{"formula": "Zr2Cu3Ga4", "sg": "Cmce", "xc": "r²SCAN", "formation energy from the elements [eV atom⁻¹]": -0.44}
{"formula": "LaCu2GaGe", "sg": "P4/nmm", "xc": "r²SCAN", "formation energy from the elements [eV atom⁻¹]": -0.57}
{"formula": "Fe2Co3Pd", "sg": "P4mm", "xc": "HSE", "remark": "doubtful: the cell isn't fully relaxed", "formation energy from the elements [eV atom⁻¹]": -0.25}
{"formula": "MoWIrCo", "sg": "P4/mmm", "case": "1:1 superlattice", "xc": "r2SCAN+rVV10", "remark": "doubtful: it includes the strain energy of another functional's geometry", "formation energy from the elements [eV atom⁻¹]": -0.06}
{"formula": "C8H14N2O9Sr", "sg": "C2/c", "xc": "r2SCAN+rVV10", "formation energy from the elements [eV atom⁻¹]": -0.86}
{"formula": "Mn2Pd9Zn", "sg": "P4/mmm", "xc": "r²SCAN", "formation energy from the elements [eV atom⁻¹]": -0.35}
{"formula": "palladium(IV) oxide", "sg": "Pnnm", "xc": "r²SCAN", "formation energy from the elements [eV atom⁻¹]": -0.45}
{"formula": "CdHgSeTe", "sg": "Pmc21", "xc": "r2SCAN+SOC", "remark": "doubtful: it includes the strain energy of another functional's geometry", "formation energy from the elements [eV atom⁻¹]": -0.44}
{"formula": "Cd4Hg2Se2TeS3", "sg": "C2", "xc": "r²SCAN", "formation energy from the elements [eV atom⁻¹]": -0.56}
{"formula": "germanium disulphide", "sg": "P42/nmc", "xc": "DFT-LDA", "formation energy from the elements [eV atom⁻¹]": -0.39, "experiment": "GeS2 (phase not stated): formation enthalpy -125.4 kJ/mol (298 K)"}
{"formula": "δ-diyttrium trisulfide", "sg": "P21/m", "xc": "GGA-PBE", "formation energy from the elements [eV atom⁻¹]": -2.11, "experiment": "formation enthalpy -2.446 eV/atom (298 K)"}
{"formula": "Ti2Pt2NiCuZn2", "sg": "P-4m2", "xc": "r²SCAN", "formation energy from the elements [eV atom⁻¹]": -0.59}
{"formula": "Li6Fe5O12", "sg": "C2", "xc": "r2SCAN+U", "formation energy from the elements [eV atom⁻¹]": -1.80}
{"formula": "Pt2Al3", "sg": "P-3m1", "xc": "BLYP", "formation energy from the elements [eV atom⁻¹]": -1.10, "experiment": "formation enthalpy -475 kJ/mol (quoted from the de Boer and Pretorius compilations)"}
{"formula": "orthorhombic perchlorate of potash", "xc": "HSE", "formation energy from the elements [eV atom⁻¹]": -0.63, "experiment": "formation enthalpy -432.8 kJ/mol (298.15 K)"}
{"formula": "Co2Au5Si", "sg": "Pbam", "xc": "HSE", "remark": "doubtful: it includes the strain energy of another functional's geometry", "formation energy from the elements [eV atom⁻¹]": 0.06}